Computed values

Formula  Symmetry  Case  Method  Atomic volume [Å³ per atom]  experiment
LaAl₂Ge₂  No. 164  uniaxially strained by +2% along [0001]  MACE-MPA-0 (machine-learned potential)  23  unstrained LaAl2Ge2 (P-3m1): volume = 22.43 Å³/atom (diffraction)
VP  Fm-3m  -  r2SCAN+rVV10  15  VP (P63/mmc): volume = 13.62 Å³/atom (diffraction)
full-Heusler ZrNi₂In  -  -  DFT-LDA  15  -
InTaS3I  Pca21  -  r2SCAN+rVV10  28  -
Ba₂FeRuO₆  No. 166  -  r2SCAN+U  14  -
TaTe₃  No. 193  -  r2SCAN+rVV10  30  -
B₄As₃N  No. 215  -  PET-OMAD-S (machine-learned potential)  11  -
LaRh4Pb12  Im-3  -  r2SCAN meta-GGA  27  -
YCoB₄  No. 63  -  r2SCAN meta-GGA  9  -
Zr₂VPd₃Si₃  No. 38  -  DFT (PBE)  16  -
RbGaGe2O6  Fdd2  -  r2SCAN meta-GGA  17  -
RbIn  Fd-3m  -  PET-OMat-S (machine-learned potential)  38  -
SnAl2  Immm  +1.6% biaxial strain in the (010) plane  DFT (PBE)  21  -
B20 CoSi  -  -  r2SCAN meta-GGA  11  -
SrZn₂As₂  No. 164  -  DFT (PBE)  23  -
VMoO₅  No. 85  -  HSE06+D3  13  volume = 13.30 Å³/atom (diffraction)
rock-salt BaS  -  +0.8% isotropic strain within the (001) plane  PBE+D3(BJ)  33  unstrained BaS (Fm-3m): volume = 32.58 Å³/atom (diffraction)
Cu₃PdN  No. 221  -  r2SCAN meta-GGA  11  -
B1 CdO  -  pressure: 6 GPa  BLYP  14  CdO (Fm-3m) at ambient pressure: volume = 12.95 Å³/atom (diffraction)
HfWMoC₃  No. 156  -  r2SCAN meta-GGA  11  -
RhS2  Pa-3  -  DFT (PBEsol)  15  volume = 14.40 Å³/atom (diffraction)
spinel Cu₂GeO₄  No. 141  -  DFT (PBEsol)  11  -
Al₃O₄F  No. 2  -  r2SCAN+rVV10  9  -
GaSb3N4  P-43m  -  DFT-LDA  16  -